Calculated properties

Crystal, Space group, System, Method, Remark, Result, experiment
rock-salt ClRb, -, -, LDA, -, mean linear thermal expansion coefficient at 300 K 27.89 10⁻⁶/K; mean Grüneisen parameter at 300 K 1.472; heat capacity at constant pressure at 300 K 50.58 J/(mol K); entropy at 298.15 K 90.26 J/(mol K), "linear thermal expansion coefficient 35.4 10⁻⁶/K (300 K), Grüneisen parameter 0 (rocksalt, low-temperature limit), heat capacity 52.4 J/(mol K) (298.15 K, evaluated compilation), standard entropy 94.6 J/(mol K) (298.15 K)"
Li2Ba3TaO6, P-3m1, -, r²SCAN, -, energy above hull 22 meV/atom; cohesive energy 5.61 eV/atom; states at Fermi level 0.13 per eV per atom; unenhanced Sommerfeld coefficient 3.6 mJ/(mol K²); density 5.67 g/cm³; formation energy with spin-orbit coupling -2.752 eV/atom, -
WAl12, Im-3, -, r²SCAN, -, isochoric heat capacity (50 K) 36 J/(mol K); isochoric heat capacity (100 K) 143 J/(mol K); isochoric heat capacity (200 K) 255 J/(mol K); isochoric heat capacity (298 K) 290 J/(mol K); isochoric heat capacity (600 K) 315 J/(mol K); isochoric heat capacity (1000 K) 321 J/(mol K), -
Ga3La3Zn8, "C2/m, no. 12", -, r²SCAN, -, energy above hull 63 meV/atom; cohesive energy 2.74 eV/atom; states at Fermi level 0.38 per eV per atom; unenhanced Sommerfeld coefficient 12.5 mJ/(mol K²); density 6.96 g/cm³, -
amorphous B49C6N27Si18 (2.467 g/cm3), -, -, r²SCAN+rVV10, a learned potential made the glass, vibrational entropy at 300 K 1.093 k_B per atom; zero-point energy 119 meV/atom, -
Al2MoW(110), "P4mm, no. 99", 4.6 Å thick, PBEsol+DMFT, -, electronic heat capacity coefficient γ 3.380 mJ/(mol K²), -
Ba7In4, "P-6m2, no. 187", -, r²SCAN, -, energy above hull 46 meV/atom; cohesive energy 2.59 eV/atom; states at Fermi level 0.61 per eV per atom; unenhanced Sommerfeld coefficient 15.8 mJ/(mol K²); density 4.72 g/cm³, -
CoInTi2, "F-43m, no. 216", -, PBEsol+DMFT, -, electronic heat capacity coefficient γ 54.24 mJ/(mol K²), -